Computed values

PBEsol gives calcite-type scandium borate (space group R-3c, No. 167) (at 3 GPa) a lowest q = 0 optical phonon frequency ν_opt (minus sign if imaginary) of 170.1 cm-1, an isotropic average of the lattice thermal conductivity tensor at 300 K of 16.04 W/(m K), a phonon thermal conductivity κ_ph in the plane normal to c at 300 K of 16.57 W/(m K), a κ_L,c(300 K) of 14.99 W/(m K) and a directionally averaged lattice thermal conductivity at 300 K without isotope scattering of 16.17 W/(m K). When ScBO3 (R-3c) at ambient pressure is measured, the thermal conductivity is 23 W/(m K) (along c, 300 K, absolute steady-state longitudinal heat flow).
PBE+D3(BJ) predicts that w-boron nitride (+0.75% biaxial strain in the (0001) plane) has a lowest q = 0 optical phonon frequency ν_opt (minus sign if imaginary) of 472.1 cm-1 and a relative permittivity ε_r (electronic contribution, averaged over directions) of 4.617. In the lab, unstrained BN (F-43m) shows an electronic permittivity of 4.46.
PBEsol gives zinc oxide (at 8 GPa) a lowest q = 0 optical phonon frequency ν_opt (minus sign if imaginary) of 80.78 cm-1, an isotropic average of the lattice thermal conductivity tensor at 300 K of 40.89 W/(m K) and a phonon thermal conductivity κ_ph in the plane normal to c at 300 K of 37.35 W/(m K). In experiments on ZnO (wurtzite, P63mc) at ambient pressure, the thermal conductivity is 0.54 W/(cm K) (300 K) and the thermal conductivity is 60 W/(m K) (in the basal plane).
PET-MAD-S 1.6 (machine-learned potential) predicts that ordered AlAs0.25Sb0.75 (space group P-4m2, No. 115) has a lowest q = 0 optical phonon frequency ν_opt (minus sign if imaginary) of 61.52 cm-1.
GFN1-xTB (tight binding) predicts that 2H-silicon (+1.5% shear strain between [1-100] and [11-20]) has a lowest q = 0 optical phonon frequency ν_opt (minus sign if imaginary) of 90.12 cm-1.
PBE gives Ca3Ag3P2As (space group P-6, No. 174) a lowest q = 0 optical phonon frequency ν_opt (minus sign if imaginary) of 68.27 cm-1.
PBEsol predicts that Be2Ge (space group Fm-3m, No. 225) has a lowest q = 0 optical phonon frequency ν_opt (minus sign if imaginary) of 371.8 cm-1.
MACE-MPA-0 (machine-learned potential) predicts that TaW3 (space group Pm-3m, No. 221) (on the lattice of TaCo3) has a lowest q = 0 optical phonon frequency ν_opt (minus sign if imaginary) of 194.0 cm-1.